First-principles data

Formula, Symmetry, System, Method, Remark, Result, measured
CaZnCo2F8, Cmmm, -, HSE06, -, calculated minimum vertical gap between the valence and conduction bands 5.16 eV, -
Cu4SnPbS4Se2, Cm, in the Cu4PbGeS4Se2 lattice, r2SCAN, -, mean nearest-neighbour distance 2.316 Å; average of the 4 shortest interatomic distances from the Sn site 2.502 Å, -
NaTl-type LiCd, Fd-3m, -, r2SCAN, -, ε2^inter(0.5 eV) 47; ε2^inter(0.75 eV) 33; ε2^inter(1 eV) 14; ε2^inter(1.25 eV) 6.3; ε2^inter(1.5 eV) 3.6; ε2^inter(2 eV) 1.6, -
tetragonal Ca4As2O (001) on trigonal silica (01-11), -, -, r2SCAN+rVV10 with HSE06 band edges, -, valence band lineup (Ca4As2O measured from SiO2) 4.98 eV; conduction band lineup (Ca4As2O measured from SiO2) -1.03 eV, -
La2ZnIn3, Cm, -, r2SCAN, -, bulk modulus B0 58 GPa, -
InSiS3, P-31m, -, r2SCAN + SOC, -, Seebeck tensor component Saa at 900 K without doping -692 μV K⁻¹; intrinsic c-axis thermopower at 900 K -421 μV K⁻¹, -
Cu4TiTe4, P-43m, neutral Cu monovacancy (VCu), r2SCAN, -, change in net magnetic moment per vacancy 0.00 μ_B, -
C6H18Cl2N2O4, P1, -, r2SCAN+rVV10, -, V/N 9 Å³ per atom, "volume = 9.15 Å³/atom (100 K, diffraction)"
Os(0001) on MgO(001) (rock salt structure), -, -, r2SCAN+rVV10 with HSE06 band edges, -, electron barrier height 4.54 eV, -
RbBeSb, Pnma, -, r2SCAN, -, magnetization M 0.0 μ_B/atom, -
Sn3GeS2Se6, P3m1, +0.8% biaxial strain in the (0001) plane, rVV10, -, lowest zone-center optical phonon frequency (negative if imaginary) 16.25 cm⁻¹, -
BaZnOS (barium zinc oxysulfide), Cmcm, -, AM05, -, V/N 19 Å³ per atom, "volume = 19.47 Å³/atom (240 K, diffraction)"
Sr2Au3Si, Cm, -, r2SCAN, -, E_f -0.7 eV atom⁻¹, -
Pd6NiCu, C2/m, -, BEEF-vdW, -, density of states within about 0.4 eV of the Fermi energy 1.400 states/eV per atom; spin polarization near EF -31.70 %; maximum atom-resolved spin moment 0.911 μ_B, -
CdPo, F-43m, -, "derived from Boltzmann transport at a constant relaxation time (r2SCAN's bands fitted to HSE06's, with spin-orbit coupling), and from Boltzmann transport with scattering in proportion to the density of states (r2SCAN's bands fitted to HSE06's, with spin-orbit coupling)", -, two-model consensus thermoelectric power at room temperature with no doping -61 μV K⁻¹, -
LaNbO3(TeO3), P-1, -, r2SCAN, -, high-frequency dielectric constant 4.46; ε_ionic 13.2; refractive index 2.11; birefringence δ 0.146; reflectance R (hν < Eg) 0.128; electronic polarizability 16.8 Å³ per formula unit, -
Mg2Ga2SeS4, P-3m1, Al at the Mg position (AlMg), r2SCAN+rVV10 with HSE06 band edges, -, (+/0) defect level above the top of the valence band 1.31 eV; (+/0) defect level below the bottom of the conduction band 0.03 eV, -
LiHI, C2/m, -, r2SCAN shifted to the HSE06 gap + SOC, -, direct optical absorption onset E_onset at 1 μm⁻¹ 5.85 eV; calculated blueshift of the absorption onset from the bandgap 0.38 eV; direct optical absorption onset E_onset at 10 μm⁻¹ 6.11 eV; 589 nm absorption coefficient due to k-conserving transitions 0.00 per μm; η_max of an ideal 0.5 μm thick solar cell (direct transitions only) 0.0 %, -
WC-type NbN, P-6m2, -, PBEsol, doubtful, phonon resistivity ρph perpendicular to c at room temperature 27.71 μΩ cm; c-axis ρe-ph at room temperature 38.74 μΩ cm; electron-phonon mass enhancement parameter λ 0.101; 300 K electron mean free path 20.21 nm, "NbN (Fm-3m): electron–phonon coupling constant = 0.906 (by McMillan's formula); NbN (fcc, Fm-3m): resistivity = 78 μΩ cm; NbN (phase not stated): resistivity = 60 μΩ cm (300 K, nitrided powder)"
InSb3STe5, Cm, -, r2SCAN+rVV10, -, calculated E_gap 0.4 eV, -
glassy Zr22Ti8.2Ta2.6O67.1, -, -, r2SCAN+rVV10, a learned potential made the glass, 300 K min. thermal conductivity (Cahill-Pohl) 1.1 W/m·K; high-temperature amorphous limit of thermal conductivity (Cahill–Pohl) 1.3 W/m·K; vL 5.95 km s⁻¹; shear wave velocity 3.04 km s⁻¹, -
ordered AlP0.2Sb0.8, Imm2, "neutral Al monovacancy (VAl) (next to 2 P and 2 Sb), 70-atom host supercell, chemical potentials taken from the elemental phases", PET-MAD-S 1.6 (machine-learned potential), -, defect formation enthalpy ΔHf 2.7 eV, -
Na6SnI8, Fm-3m, -, r2SCAN+rVV10, -, E_f -1.3 eV atom⁻¹, -
ordered Ge0.5Sn0.5S0.25Te0.75, Pmmm, -, PBEsol, -, E_f -0.2 eV atom⁻¹, -
Ba8Rh2Pt, C2/m, -, r2SCAN+rVV10, -, E_f -0.3 eV atom⁻¹, -
GeSb4S7, P-3m1, -, r2SCAN+rVV10, -, shear modulus 24 GPa; E-modulus 61 GPa, -
La3BiO7, Cmcm, -, r2SCAN, -, "maximum phonon frequency 649 cm⁻¹; mean vibrational frequency 277 cm⁻¹; Debye temp. (from avg. phonon frequency) 532 K; largest gap in the vibrational density of states (VDOS) 23 cm⁻¹; phonon zero-point energy EZP 51.6 meV/atom; constant-volume specific heat (Cv, 298 K) 0.312 J/g·K", -
KHg2AlBr4, P1, -, r2SCAN+rVV10, -, hull distance 111 meV/atom; cohesive energy 2.58 eV atom⁻¹; mass density 4.86 g/cm3; SOC-corrected formation energy -1.047 eV atom⁻¹, -
ordered ZrW0.25Mo0.75BN, Pmm2, -, r2SCAN, -, V/N 11 Å³ per atom, -
La5Zr3N8, R-3m, -, r2SCAN, -, closest Zr–N contact distance 2.32 Å; closest La–N contact distance 2.50 Å, -
NiTa2O6 (nickel tantalate), P321, -, r2SCAN+U and HSE06, -, "frequency of the most intense IR-active phonon 298 cm⁻¹; IR intensity of the most intense mode 1594 km/mol; total intensity of the IR-active modes 13253 km/mol; ωLO,max 847 cm⁻¹", -
TlPd3O4, Fm-3m, -, r2SCAN, -, calculated E_gap 1.4 eV, -